DFT results

Calculations on monoclinic ZnGa2S2Te2 in #5 with r²SCAN+D3(BJ)-ATM (remark: without LO-TO splitting) yield a maximum zone-center phonon frequency (no LO-TO splitting) of 327 1/cm.

Calculations on cubic LiCu3TiTe4 in #215 ((111) plane strained biaxially by +3%) with HSE06 (remark: without LO-TO splitting) yield a maximum zone-center phonon frequency (no LO-TO splitting) of 294 1/cm.

Calculations on Sr2Mg(BO3)2 in C2/m with r2SCAN (remark: without LO-TO splitting) yield a maximum zone-center phonon frequency (no LO-TO splitting) of 1271 1/cm.

With r2SCAN, we obtain for wolframite-type NiMoO4 (+2% (010) biaxial strain, out-of-plane dimension fixed) (remark: not the ground state; without LO-TO splitting) a maximum zone-center phonon frequency (no LO-TO splitting) of 818 1/cm. In experiments on unstrained NiMoO4 (P2/c), the highest zone-centre phonon is 852 cm⁻¹ (polycrystal, 295 K, Raman spectroscopy).

With MACE-MPA-0 (machine-learned potential), we obtain for orthorhombic Y2Ir2Cu in #71 (remark: without LO-TO splitting) a maximum zone-center phonon frequency (no LO-TO splitting) of 193 1/cm.

Calculations on MnFe5Ga4 in P4/mmm with PBEsol (remark: without LO-TO splitting) yield a maximum zone-center phonon frequency (no LO-TO splitting) of 292 1/cm.

Calculations on V5Ag in Cmmm with PET-MAD-S 1.6 (machine-learned potential) (remark: without LO-TO splitting) yield a maximum zone-center phonon frequency (no LO-TO splitting) of 276 1/cm.

Calculations on Cs2AgAuCl6 in I4/mmm (+1.6% uniaxial strain along [001]) with PBEsol (remark: without LO-TO splitting) yield a maximum zone-center phonon frequency (no LO-TO splitting) of 325 1/cm.